{"compound": "Ni3PtO", "space_group": "Pm-3m", "method": "r2SCAN + spin-orbit coupling", "local orbital moment on Pt for spin quantisation along the c axis [μB]": 0.012, "Pt orbital moment for magnetization along the a axis [μB]": 0.065}
{"compound": "MnAs₂O₆", "space_group": "P-31m", "system": "(10-11) surface plane", "method": "r2SCAN+rVV10", "remark": "about 1.6 eV less on a face of like energy", "surface EA (semi-local DFT) [eV]": 4.67, "depth of the valence band maximum below the vacuum level in semilocal DFT [eV]": 6.60}
{"compound": "Y3NiCu2Al3", "space_group": "P-62m", "method": "MACE-MPA-0 (machine-learned potential)", "lowest zone-center optical phonon frequency (negative if imaginary) [cm^-1]": 107.3}
{"compound": "aluminium arsenate (AlAsO₄)", "space_group": "I4₁md", "method": "r2SCAN+rVV10", "cell volume per atom [Å^3/atom]": 9, "experimental value": "AlAsO4 (P3121): volume 13.61 Å³/atom (173 K, diffraction)"}
{"compound": "NaPb2ICl4", "space_group": "C2/m", "method": "r2SCAN shifted to the HSE06 gap + spin-orbit coupling", "n at 589 nm along the indicatrix axis 23° from the crystallographic c axis": 2.19, "index of refraction for b-polarized light (589 nm)": 2.52, "index of refraction at 44° to the a-axis for a wavelength of 589 nm": 2.62}
{"compound": "Pd6PtSi", "space_group": "R-3", "method": "DFT-r2SCAN", "DOS(EF) [per eV per atom]": 0.53}
{"compound": "CdHg2SnTe4", "space_group": "I-4", "method": "vdW-DF-cx", "calculated minimum direct band gap [eV]": 0.980}
{"compound": "GeO2", "space_group": "Pbca", "method": "DFT-r2SCAN", "lattice parameter a [Å]": 4.993, "length of lattice vector b [Å]": 8.802, "c lattice constant [Å]": 5.300, "density ρ [g/cm3]": 5.967, "average distance from each atom to its closest neighbor [Å]": 1.874, "experimental value": "GeO2 (phase not stated): density 4.228 g/cm³ (given as specific gravity)"}